crystal  space group  system  theory  result  expt.
Ni₂Y₂Se  R-3m  -  r2SCAN  a-axis lattice constant 3.936 Å; c-axis lattice parameter 22.66 Å; theoretical density 6.131 g cm⁻³; ⟨d_NN⟩ 2.664 Å; minimum distance between any two atoms 2.276 Å  -
Pb2Ge2STe3  R3m  -  r2SCAN  a-axis lattice constant 4.290 Å; c-axis lattice parameter 44.69 Å; theoretical density 6.814 g cm⁻³; ⟨d_NN⟩ 2.903 Å  -
SnSTe  I41md  Se substituting for Te, 1 in 8  PBEsol  a-axis lattice constant 7.583 Å; c-axis lattice parameter 11.08 Å; mean dopant-site bond length (CN = 4) 2.899 Å; relative variation of the volume per atom -0.814 %  -
Rb₂KCs₃O₆  Imm2  +1.2% equibiaxial strain in (001)  HSE06  a-axis lattice constant 6.377 Å; b-axis length 12.88 Å; c-axis lattice parameter 7.266 Å; theoretical density 3.924 g cm⁻³; ⟨d_NN⟩ 2.176 Å; smallest first-neighbour distance of rubidium 2.825 Å  -
TaK₂Br₆  Fm-3m  -  r2SCAN  a-axis lattice constant 10.47 Å; theoretical density 4.269 g cm⁻³; ⟨d_NN⟩ 2.814 Å  -
CsO₂Cl  Cmcm  -  r2SCAN  a-axis lattice constant 6.569 Å; b-axis length 6.618 Å; c-axis lattice parameter 8.466 Å; theoretical density 3.616 g cm⁻³; ⟨d_NN⟩ 1.960 Å; minimum distance between any two atoms 1.572 Å  -
Ag₂GeS₃  Cmc2₁  -  optB86b-vdW  a-axis lattice constant 11.715 Å; b-axis length 7.018 Å; c-axis lattice parameter 6.498 Å  a = 11.788, b = 7.075, c = 6.343 Å (300 K, synchrotron powder XRD, on the paper's own axes)
PdP₂  C2/c  [001] axis strained uniaxially by -2.4%  HSE06  a-axis lattice constant 6.932 Å; b-axis length 5.864 Å; c-axis lattice parameter 5.718 Å; theoretical density 5.645 g cm⁻³; ⟨d_NN⟩ 2.236 Å; smallest first-neighbour distance of phosphorus 2.199 Å  unstrained PdP2 (C2/c): density 5.638 g/cm³ (x-ray)
CuRh₃Ti₂  -  (10-10)-oriented film, ~7 Å slab cut parallel to the {211} planes of the cubic parent structure  PBEsol  a-axis lattice constant 4.260 Å; b-axis length 10.46 Å; ⟨d_NN⟩ 2.505 Å; z_max − z_min of the atomic positions 5.986 Å  -
CuAuRb₂Se₂  C2/m  [100] axis strained uniaxially by +1%  r2SCAN  a-axis lattice constant 15.44 Å; b-axis length 5.107 Å; c-axis lattice parameter 5.250 Å; theoretical density 4.731 g cm⁻³; ⟨d_NN⟩ 2.721 Å; smallest first-neighbour distance of gold 2.467 Å  -
phenakite (Be₂SiO₄)  -  -  rVV10  a-axis lattice constant 12.588 Å; c-axis lattice parameter 8.337 Å  a = 12.42, c = 8.24 Å (R-3)
In7GaP8  Cm  Ge substituting for P (site 5 of 8), 1 in 16  r2SCAN  a-axis lattice constant 27.29 Å; b-axis length 4.114 Å; c-axis lattice parameter 7.219 Å; mean dopant-site bond length (CN = 4) 2.571 Å; relative variation of the volume per atom 0.729 %  -
Ag₂SrSe₂  P-3m1  -  r2SCAN  a-axis lattice constant 4.442 Å; c-axis lattice parameter 7.274 Å; theoretical density 6.163 g cm⁻³; ⟨d_NN⟩ 2.817 Å  -
Fe₄CaSb₁₂ skutterudite  -  spin polarization neglected  PBEsol  a-axis lattice constant 9.057 Å; theoretical density 7.709 g cm⁻³; ⟨d_NN⟩ 2.565 Å  Fe4CaSb12 (skutterudite, Im-3): a = 9.171 Å
Co₂RhIrMo₄  P4/mmm  -  r2SCAN  a-axis lattice constant 3.782 Å; c-axis lattice parameter 7.662 Å; theoretical density 12.07 g cm⁻³; ⟨d_NN⟩ 2.674 Å  -
Pt₂Ge  P31m  tungsten substitutional on platinum (W_Pt) (11-fold site), on 1 of 18 sublattice sites  PBEsol  a-axis lattice constant 6.568 Å; c-axis lattice parameter 3.741 Å; mean dopant-site bond length (CN = 11) 2.882 Å; relative variation of the volume per atom 1.923 %  -
W₃Nb₂C₂N₃  P3m1  -  r2SCAN  a-axis lattice constant 2.924 Å; c-axis lattice parameter 14.31 Å; theoretical density 12.60 g cm⁻³; ⟨d_NN⟩ 2.182 Å  -
AlAu₂Zr  P6₃/mmc  -  r2SCAN  a-axis lattice constant 4.421 Å; c-axis lattice parameter 8.728 Å; theoretical density 11.51 g cm⁻³; ⟨d_NN⟩ 2.730 Å; smallest first-neighbour distance of zirconium 2.914 Å; longest Zr bond length in the first coordination shell 2.959 Å  -
cubic TiSrO₃  -  manganese substitutional on titanium (Mn_Ti), on 1 of 8 sublattice sites  r2SCAN  a-axis lattice constant 3.899 Å; mean dopant-site bond length (CN = 6) 1.915 Å; relative variation of the volume per atom -1.115 %  -
wolframite-type MgWO4  P2/c  Sr substituting for Mg, 12.5% Sr  HSE06  a-axis lattice constant 4.784 Å; b-axis length 5.737 Å; c-axis lattice parameter 4.967 Å; mean dopant-site bond length (CN = 6) 2.371 Å; relative variation of the volume per atom 3.931 %  -
ZnMn₃C₂  P6₃/mmc  spin polarization neglected  PBEsol  a-axis lattice constant 2.867 Å; c-axis lattice parameter 16.36 Å; theoretical density 7.252 g cm⁻³; ⟨d_NN⟩ 2.018 Å  -
tetragonal CHN  I4mm  at 6 GPa  HSE06+D3  a-axis lattice constant 3.738 Å; c-axis lattice parameter 4.103 Å; theoretical density 1.565 g cm⁻³; ⟨d_NN⟩ 1.104 Å; smallest first-neighbour distance of carbon 1.082 Å; longest C bond length in the first coordination shell 1.148 Å  CHN (phase I (tetragonal, high-temperature), I4mm) at ambient pressure: a = 4.63, c = 4.34 Å (diffraction)
MoZrS₄  Cm  -  r2SCAN+D3(BJ)  a-axis lattice constant 12.21 Å; b-axis length 3.337 Å; c-axis lattice parameter 5.908 Å; theoretical density 4.422 g cm⁻³; ⟨d_NN⟩ 2.447 Å; interaxial angle β in the conventional cell 100.1 °  -
marcasite-type RuSb₂  Pnnm  -  r2SCANh  a-axis lattice constant 5.953 Å; b-axis length 6.693 Å; c-axis lattice parameter 3.198 Å  a = 5.951, b = 6.674, c = 3.179 Å (diffraction, on the paper's own axes)
ordered Cs₀.₅Na₀.₅C  Pbcm  nitrogen substitutional on carbon (N_C) (5-fold site), on 1 of 16 sublattice sites  r2SCAN  a-axis lattice constant 8.135 Å; b-axis length 6.991 Å; c-axis lattice parameter 6.533 Å; mean distance between the dopant and the closest atom 1.209 Å; relative variation of the volume per atom -0.677 %  -
MnW₃V₄  P4/mmm  -  r2SCAN  a-axis lattice constant 3.018 Å; c-axis lattice parameter 12.11 Å; theoretical density 12.20 g cm⁻³; ⟨d_NN⟩ 2.602 Å; minimum distance between any two atoms 2.549 Å  -
matlockite-type SrClF  -  -  LAK  a-axis lattice constant 4.142 Å; c-axis lattice parameter 6.998 Å  a = 4.126, c = 6.958 Å
Sc3ZrSn2  P-4m2  Nb substituting for Zr, 1 in 4  r2SCAN  a-axis lattice constant 4.241 Å; c-axis lattice parameter 7.828 Å; mean dopant-site bond length (CN = 12) 3.116 Å; relative variation of the volume per atom -1.158 %  -
GaYGe₂  P4/mmm  -  r2SCAN  a-axis lattice constant 4.316 Å; c-axis lattice parameter 4.216 Å; theoretical density 6.427 g cm⁻³; ⟨d_NN⟩ 3.017 Å; average nearest-neighbor distance around Ge (CN = 12) 3.028 Å  -
In₃CuLa₄  Pmm2  [010] axis strained uniaxially by -1%  r2SCAN  a-axis lattice constant 4.610 Å; b-axis length 4.748 Å; c-axis lattice parameter 11.32 Å; theoretical density 6.456 g cm⁻³; ⟨d_NN⟩ 2.998 Å; smallest first-neighbour distance of lanthanum 3.045 Å  -
NiBaF₄  Cmc2₁  -  PBE+U  a-axis lattice constant 4.205 Å; b-axis length 14.910 Å; c-axis lattice parameter 5.910 Å  a = 4.159, b = 14.492, c = 5.808 Å (296 K, diffraction, on the paper's own axes)
Fe₂YGe₂  I4/mmm  +0.75% equibiaxial strain in (001)  PBEsol  a-axis lattice constant 3.981 Å; theoretical density 7.385 g cm⁻³; ⟨d_NN⟩ 2.465 Å; smallest first-neighbour distance of iron 2.307 Å; longest Fe bond length in the first coordination shell 2.307 Å; lattice strain perpendicular to the (001) planes -1.034 %  unstrained Fe2YGe2 (ThCr2Si2-type tetragonal, I4/mmm): a = 3.968, c = 10.463 Å (X-ray powder diffraction refinement)